{"compound": "YScAg4", "space_group": "C2/m", "method": "r2SCAN", "G-modulus [GPa]": 35.6, "modulus of elasticity [GPa]": 94.3, "Poisson ratio": 0.32, "D_calc [g/cc]": 7.86, "bulk modulus B [GPa]": 88.5, "universal anisotropy index A^U": 1.5}
{"compound": "amorphous Ti54Hf37Zr9 oxide", "method": "r2SCAN+rVV10", "remark": "a learned potential made the glass", "material density [g/cc]": 6.283, "modulus of elasticity [GPa]": 137.633, "average cation coordination number": 6.100, "bond length (mean) [angstrom]": 2.032, "formation energy per atom [eV atom⁻¹]": -3.489}
{"compound": "MgScRhO4", "space_group": "Imma", "system": "electron transport", "method": "HSE06 with spin–orbit coupling", "Seebeck coefficient (1e+18 cm⁻³ doping, 600 K) [uV/K]": -554, "Seebeck coefficient (1e+19 cm⁻³ doping, 600 K) [uV/K]": -359, "Seebeck coefficient (1e+20 cm⁻³ doping, 600 K) [uV/K]": -192, "Seebeck coefficient (1e+21 cm⁻³ doping, 600 K) [uV/K]": -107}
{"compound": "Rb2(O2)Br", "space_group": "C2/m", "method": "r2SCAN+rVV10", "mh* along b [m0]": 3.4, "hole effective mass at 3° from the a axis [m0]": 19}
{"compound": "HfZrP", "space_group": "Pnma", "method": "r2SCAN", "shortest Hf–P bond length [angstrom]": 2.62, "shortest Zr–P bond length [angstrom]": 2.74}
{"compound": "Ca4NiAg3", "space_group": "Pmm2", "method": "r2SCAN", "DOS within ~0.2 eV of EF [states/eV per atom]": 0.468}
{"compound": "Ag2InGaSe4", "space_group": "I-4", "method": "HSE06", "calculated minimum direct band gap [eV]": 1.19, "lab value": "AgGa0.5In0.5Se2 (alloy, I-42d): band gap = 1.4 eV (optical transmission edge)"}
{"compound": "ScIr6Al5", "space_group": "Immm", "method": "r2SCAN", "average QTAIM charge of Sc [e]": 1.59, "average QTAIM charge of Ir [e]": -2.13, "average QTAIM charge of Al [e]": 2.24}
{"compound": "SrPb2Br6·5H2O", "space_group": "C2/c", "method": "r2SCAN shifted to the HSE06 gap", "zero-frequency electronic refractive index": 1.95, "high-frequency dielectric constant ε∞": 3.79, "n(589 nm)": 2.01, "long-wavelength Δn": 0.028, "Δn at 589 nm": 0.034, "Abbe number": 20}
{"compound": "Nb3Mo4", "space_group": "R-3", "method": "r2SCAN", "G-modulus [GPa]": 88.6, "modulus of elasticity [GPa]": 236, "Poisson ratio": 0.33, "D_calc [g/cc]": 9.51, "bulk modulus B [GPa]": 231, "universal anisotropy index A^U": 0.61}
{"compound": "La5Cu4As4O4Cl2", "space_group": "I4/mmm", "method": "r2SCAN", "number of electrons in occupied 5d states per La atom": 1.4, "centre of gravity of the occupied La 5d states with respect to the Fermi energy [eV]": -3.73, "number of electrons in occupied 4f states per La atom": 0.2, "centre of gravity of the occupied La 4f states with respect to the Fermi energy [eV]": -2.89, "number of electrons in occupied 3d states per Cu atom": 9.7, "centre of gravity of the occupied Cu 3d states with respect to the Fermi energy [eV]": -3.09}
{"compound": "Sc2Pt2Sn", "space_group": "P4/mbm", "method": "r2SCAN", "Sc 3d partial density of states at the Fermi level per eV per Sc atom": 0.64, "Pt 5d partial density of states at the Fermi level per eV per Pt atom": 0.16, "Sn 5s partial density of states at the Fermi level per eV per Sn atom": 0.036, "Sn 5p partial density of states at the Fermi level per eV per Sn atom": 0.36}
{"compound": "BaMnO3", "space_group": "P6_3mc", "method": "revPBE", "remark": "of the electrons alone, at long wavelengths", "refractive index": 2.33, "n_max − n_min": 0.739}
{"compound": "B2 CoAl", "space_group": "Pm-3m", "system": "Mn(Al), 1 in 16", "method": "LDA", "DOS within ~0.4 eV of EF [states/eV per atom]": 0.525, "electron spin polarization in an energy window around EF [%]": 13.94, "cell spin magnetic moment [μ_B]": 4.64, "largest atomic spin magnetic moment [μ_B]": 2.966}
{"compound": "KYO2", "space_group": "R-3m", "method": "r2SCAN", "F_vib(50 K) [meV/atom]": 49, "F_vib(100 K) [meV/atom]": 47, "F_vib(200 K) [meV/atom]": 36, "F_vib(298 K) [meV/atom]": 15, "F_vib(600 K) [meV/atom]": -87, "F_vib(1000 K) [meV/atom]": -281}
{"compound": "Rh3Ni", "space_group": "P-6m2", "method": "PET-OMat-S (machine-learned potential)", "remark": "not the ground state", "ΔHf [eV atom⁻¹]": 0.07}